## Ca2RuIn (Pmma)
r²SCAN results
volume: 28 Å³/atom

## Ga3PAs2 (I-4m2), +2.4% biaxial strain in the (001) plane
r²SCAN results
volume: 22 Å³/atom

## CoCuP (P4/nmm)
r²SCAN results
volume: 12 Å³/atom

## Sm3Au3Bi4 (I-43d)
r²SCAN+rVV10 results
volume: 26 Å³/atom

## Ga4P2AsSb (P3m1), -2% uniaxial strain along [1-100]
GGA-PBEsol results
volume: 22 Å³/atom

## Al5As4Bi (I-4)
GGA-PBEsol results
volume: 24 Å³/atom

## calcium ferrite-type SrSc2O4
HSE results
volume: 12 Å³/atom

## NbGa3 (I4/mmm), +0.8% uniaxial strain along [001]
r²SCAN results
volume: 16 Å³/atom
experiment: unstrained NbGa3 (I4/mmm): volume 15.69 Å³/atom (diffraction)

## Cd3Mg2Te5 (Imm2)
PET-OMat-S+D3(BJ) (machine-learned potential) results
volume: 34 Å³/atom

## AuInBi (P63mc)
GGA-PBEsol results
volume: 26 Å³/atom

## Na5InCl6 (C2/m)
r²SCAN+rVV10 results
volume: 23 Å³/atom

## BeCd3S2Se2 (R3m)
PET-MAD-S 1.6 (machine-learned potential) results
volume: 19 Å³/atom